Simulation summary

Formula	Space group	System	expt.	Theory	Remark	Result
monoclinic SmMoO4Cl	#12	-	-	r2SCAN	-	modulus of rigidity (G) 21 GPa; E 57 GPa
interface between AgMg(110) and TiSi(110)	-	-	-	r²SCAN+rVV10	-	work of interfacial separation per unit area 1.72 J/m²; work of adhesion (capped at twice the metal surface energy) 1.72 J/m²; contact angle 55 deg; metal–substrate distance 1.83 angstrom
monoclinic Sc2PdSn2	#12	-	-	r2SCAN	-	enthalpy of formation -0.7 eV per atom
tetragonal TiVN	#123	fixed TiTaN cell	-	r2SCAN	-	ρλ figure of merit for basal-plane transport 15.96 10⁻¹⁶ Ω m²; out-of-plane (c-axis) ρλ product 23.07 10⁻¹⁶ Ω m²
Cu14ZnAs	Amm2	-	-	r2SCAN	-	Bader volume averaged over Cu sites 11.7 Å³; Bader volume averaged over Zn sites 11.4 Å³; Bader volume averaged over As sites 16.0 Å³
triclinic Li3Cr2TiO6	#2	-	-	r²SCAN+U shifted to the HSE06 gap	-	refractive index at 589 nm for light polarized at 37° to b 2.00; n (λ = 589 nm, E at 53° to a) 2.23; n (λ = 589 nm, E at 37° to a) 2.33
Cs2CuNbSe4	Fddd	on the r2SCAN+rVV10 structure	-	r²SCANh	-	calculated E_g^dir 2.87 eV
tetragonal Fe2CuCo2NiCdGa	#115	(2+2) SL	-	PBEsol+DMFT	-	maximum long-time d-shell magnetic moment in the paramagnetic phase 2.414 μB; largest instantaneous d-shell magnetic moment 2.630 μB
tetragonal Ti2FeIr2PdAl2	#115	+2% (001) biaxial strain, out-of-plane dimension fixed	-	HSE12s	doubtful	energy difference ΔE with respect to the unstrained lattice 14.58 meV/atom; ⟨σ_∥⟩ (tension positive) 7.576 GPa
tetragonal Ba4CaZn	#123	-	-	r2SCAN	-	net spin moment 0.0 μ_B/atom
SrCuScTeS2	Cmcm	-	-	r2SCAN	-	distance to the convex hull 94 meV/atom; E_coh 4.60 eV per atom; calculated density 4.48 g/cm^3; energy of formation including the spin-orbit interaction -1.610 eV per atom
RhC6N6H3	P-31m	+1.2% biaxial strain in the (0001) plane	-	PET-OMat-S (machine-learned potential)	-	energy difference ΔE with respect to the unstrained lattice 0.258 meV/atom; ⟨σ_∥⟩ (tension positive) 0.230 GPa
monoclinic C5H11N3S	#14	-	volume = 9.18 Å³/atom (213 K, diffraction)	r²SCAN+rVV10	-	atomic volume 9 Å^3/atom
monoclinic Hg2CdTe3	#9	-	-	HSE06+SOC	-	300 K intrinsic carrier concentration 3e+16 cm^-3; 600 K intrinsic carrier concentration 5.4e+17 cm^-3; 900 K intrinsic carrier concentration 2e+18 cm^-3
Ta2GaC	R3m	-	-	r2SCAN	-	ħω_p (intraband, unscreened) 5.09 eV; smallest principal Drude plasma energy ħω_p 2.48 eV; ħω of the lowest plasmon 21.10 eV; solar absorptance α_s (opaque) 46 %; daylight transmission at 10 nm thickness 25 %; width of the hyperbolic frequency range 0.04 eV
monoclinic TlCuMnTeSe2	#11	-	-	r2SCAN	-	magnitude of the Mn spin magnetic moment with spin-orbit coupling 3.68 μB; magnitude of the Te spin magnetic moment with spin-orbit coupling 0.16 μB; magnitude of the Se spin magnetic moment with spin-orbit coupling 0.13 μB; spin contribution to the total magnetic moment with SOC 3.18 μB per formula unit